Simulation summary

Crystal & Symmetry & Method & Result & lab value \\
\hline
Lu₂O₉Zr₃ & C2, monoclinic & HSE06 & calculated smallest direct gap 5.75 eV & - \\
Cu2ZnO3 & I-4m2 & r2SCAN & calculated smallest direct gap 1.09 eV & - \\
AlI₄Tl & I4̄, tetragonal & HSE06 & calculated smallest direct gap 4.09 eV & - \\
BaLi₂Se₄Si & I4̄2m, tetragonal & HSEsol & calculated smallest direct gap 2.71 eV; density 4.22 g cm⁻³; E_compound − E_competing phases -19 meV/atom & band gap 2.47 eV (tetragonal), density 4.16 g/cm³ (tetragonal, calculated from X-ray cell) \\
Ba₂H₅O₁₀P₃ & P1, triclinic & HSE06 & calculated smallest direct gap 7.48 eV & - \\
strontium metaniobate & P3̄1m, trigonal & HSE06 & calculated smallest direct gap 5.30 eV & SrNb2O6 (P21/c): band gap 4.18 eV (powder, UV-vis diffuse reflectance absorption edge) \\
N₄OSi₄ & Pmm2, orthorhombic & HSE06 & calculated smallest direct gap 4.14 eV & - \\
Cs3SnF5 & Pm & HSE06 & calculated smallest direct gap 4.84 eV & - \\